According to DFT (r2SCAN), orthorhombic SrYCuS3 in Pnma has a max. phonon frequency of 317 cm^-1, a highest Γ-point LO phonon wavenumber of 317 cm^-1, a mean phonon frequency of 181 cm^-1, a Debye characteristic temperature from the first moment of the phonon spectrum of 347 K, a width of the widest forbidden frequency range between phonon bands of 13 cm^-1 and a zero-point vibrational energy of 33.6 meV per atom.
According to DFT (r2SCAN), cubic Ca2PdAu in Fm-3m has a DOS at E_F of 0.51 per eV per atom.
According to r²SCAN+rVV10, tetragonal HgCdSnSe4 in I-4 has a Sn 5p PDOS per atom integrated over occupied states of 2.1, a Se 4p PDOS per atom integrated over occupied states of 4.7 and a Se 4p-band center vs. VBM (occupied states) of -2.16 eV.
At the DFT (r2SCAN) level, cubic Laves phase HfNi2 shows an atomic volume of 13.5 Å³ per atom. Measurements on it find a volume of 13.72 Å³/atom (diffraction).